Simulation summary

crystal; space group; case; theory; V/N [Å³ per atom]; experimental value
monoclinic ScTi3O6; C2/m, No. 12; -; r2SCAN+U; 12; -
Ta3N2; I4/mmm; -; DFT (r2SCAN); 12; -
MgCd11Zn11BeO24; P1; -; B3LYP; 14; -
orthorhombic Sc2Pd5Sn; Pbam, No. 55; -; DFT (r2SCAN); 17; -
TiNi2Cu; Pmmn; -; DFT (r2SCAN); 12; -
tetragonal KAg2PS4; I-42m, No. 121; -; SCAN; 22; volume 22.56 Å³/atom (diffraction)
monoclinic Gd4ZrO4Se4; C2/m, No. 12; -; DFT (r2SCAN); 20; -
tetragonal NaCd2InS4; I-42m, No. 121; -; hybrid DFT (HSE06); 26; -
CrO; P42/mmc; -0.8% biaxial strain in the (001) plane; DFT-PBEsol; 11; -
tetragonal Nb3Se2; I4/mmm, No. 139; -; rev-vdW-DF2; 19; -
monoclinic RbAuSiS3; C2/m, No. 12; -; r2SCAN+rVV10; 27; -
HfMo3O6; C2/m; -; DFT (r2SCAN); 13; -
hexagonal Zr2Fe17; P6_3/mmc, No. 194; -; DFT (r2SCAN); 13; -
rhombohedral NaLi5LaSb3; R3m, No. 160; -; r2SCAN+rVV10; 22; -
tetragonal ScRh2NiB; P4/mmm, No. 123; (110) biaxial strain, ε = -1.5%; hybrid DFT (HSE06); 13; -
rhombohedral La2PbI2; R-3m, No. 166; (001) biaxial strain, ε = +0.5%; HSE06+D3; 41; -
orthorhombic Ca2LaGe4; Immm, No. 71; -; DFT (r2SCAN); 24; -
tetragonal Zr3Tc2Au; P4/mmm, No. 123; -; DFT (r2SCAN); 18; -
La2ONAt; C2/m; -; r2SCAN+rVV10; 25; -
tetragonal MoCuZn2; P4/mmm, No. 123; -; DFT (LDA); 13; -
orthorhombic Mg2ZnSeS2; Cmc2_1, No. 36; -; DFT (r2SCAN); 23; -
monoclinic In2Zr3Te6; C2/m, No. 12; -; r2SCAN+rVV10; 31; -
orthorhombic TeO2 (tellurium(IV) oxide); Fdd2, No. 43; -1% [010] uniaxial strain; DFT (r2SCAN); 16; unstrained TeO2 (P41212): volume 14.70 Å³/atom (diffraction)
trigonal InGa4BP6; P3m1, No. 156; -; PET-MAD-S 1.6+D3(BJ) (machine-learned potential); 19; -